DFT (r2SCAN) predicts that TlSr2OsO6 (P1) has a conduction-band effective mass of 4.30 m0. DFT (r2SCAN) gives Al2Ge2O7 (C2/m) an average Bader charge of Al of 2.59 e, an average Bader charge of Ge of 2.57 e and an average Bader charge of O of -1.48 e. hybrid DFT (HSE06) predicts that Sc2HfN3 (I4/mmm) has an electronic density of states near the Fermi level (within about 0.2 eV) of 0.147 states/eV per atom, a polycrystalline shear modulus in the Voigt-Reuss-Hill approximation of 187.8 GPa, a modulus of elasticity (Hill average) of 447.4 GPa, a single-crystal elastic constant C11 of 487.4 GPa, a single-crystal elastic constant C12 of 121.4 GPa and a single-crystal elastic constant C13 of 113.1 GPa. DFT (r2SCAN) predicts that potassium metazirconate (Pnma) has an elastic stiffness constant C44 of 19.8 GPa, an elastic stiffness constant C55 of 30.4 GPa and an elastic stiffness constant C66 of 16.2 GPa. r2SCAN+rVV10 gives amorphous In75Sn15Ga10 oxide (remark: a learned potential made the glass) a density of 6.78 g cm⁻³. r2SCAN+rVV10 predicts that La2I5 (P21/m) has an elastic stiffness constant C44 of 17.1 GPa, an elastic stiffness constant C55 of 14.2 GPa, an elastic stiffness constant C66 of 13.4 GPa, an elastic stiffness constant C15 of -4.8 GPa, an elastic stiffness constant C25 of -2.6 GPa and an elastic stiffness constant C35 of -8.2 GPa. r2SCAN+rVV10 gives La6Ge2SeS3 (C2/m) an absorption cross section per unit volume of a small sphere in water from 400 to 700 nm of 17 μm²/μm³ and an absorption cross section per unit volume of a small sphere in water from 700 to 1350 nm of 11 μm²/μm³. DFT (r2SCAN) gives Cs3Cr2O8H (C2/c) a conduction-band effective mass of 9.20 m0. TASK predicts that FeCo2Al (Fm-3m) has an electronic density of states near the Fermi level (within about 0.4 eV) of 0.446 states/eV per atom, a spin polarization around the Fermi energy of -20.88 % and a maximum atom-resolved spin moment of 3.060 Bohr magnetons. In experiments on CoFe0.5Al0.5 (Pm-3m), the ordered moment is 2.68 μB (film, 10 nm, for Fe, 300 K, XMCD sum rules). r2SCAN+rVV10 gives C5H6O4Zn (P2/c) a Zn 3d PDOS per atom integrated over occupied states of 9.9, a barycentre of the filled part of the Zn 3d band referenced to the valence band edge E_v of -3.83 eV, a H 1s PDOS per atom integrated over occupied states of 0.7, a barycentre of the filled part of the H 1s band referenced to the valence band edge E_v of -3.95 eV, a C 2p PDOS per atom integrated over occupied states of 2.5 and a barycentre of the filled part of the C 2p band referenced to the valence band edge E_v of -4.22 eV. DFT (r2SCAN) gives CuMg14AlO16 (Pmmm) a bulk modulus divided by modulus of rigidity of 1.37, a longitudinal wave speed c_L of 9.29 km/s, a transverse acoustic velocity of 5.65 km/s, an average speed of sound of 6.24 km/s, a T_D of 884 K and a minimum lattice thermal conductivity κ_min of 2.6 W/m-K. DFT (r2SCAN) predicts that discandium trisulfide (C2/c) (calculated at 600 K) has a lattice thermal conductivity κ_L in the a direction of 2.4 W/m-K, a lattice thermal conductivity along [010] of 2.5 W/m-K and a c-axis lattice thermal conductivity of 3.0 W/m-K.